Ti$_{3}$La$_{2}$O$_{9}$ [C2/m] / DFT-r2SCAN (remark: has imaginary modes) / high-frequency dielectric constant: 5.83 / index of refraction (n): 2.41 / birefringence δ: 0.015 / optical reflectivity at photon energies below E$_{g}$: 0.171 / electronic dipole polarizability: 25.7 Å³ per formula unit / highest longitudinal-optic (LO) polar mode frequency: 890 cm-1
AgNO3 [R3m] / DFT-r2SCAN (remark: has imaginary modes) / high-frequency dielectric constant: 3.30 / index of refraction (n): 1.82 / birefringence δ: 0.330 / optical reflectivity at photon energies below E$_{g}$: 0.084 / electronic dipole polarizability: 6.32 Å³ per formula unit / highest longitudinal-optic (LO) polar mode frequency: 1430 cm-1 [measured: AgNO3 (Pbca): refractive index = 1.744 (293 K)]
BaAl$_{2}$O$_{7}$B$_{2}$ [R32] / DFT-r2SCAN / high-frequency dielectric constant: 2.40 / ε$_{ion}$: 3.37 / index of refraction (n): 1.55 / birefringence δ: 0.077 / optical reflectivity at photon energies below E$_{g}$: 0.047 / electronic dipole polarizability: 13.6 Å³ per formula unit [measured: electronic permittivity = 2.46 (in the basal plane, square of the refractive index at the longest measured wavelength)]
W$_{2}$CuYBa$_{4}$O$_{12}$ [P4/mmm] / DFT-r2SCAN (remark: has imaginary modes) / high-frequency dielectric constant: 5.24 / index of refraction (n): 2.29 / birefringence δ: 0.004 / optical reflectivity at photon energies below E$_{g}$: 0.154 / electronic dipole polarizability: 40.4 Å³ per formula unit / highest longitudinal-optic (LO) polar mode frequency: 696 cm-1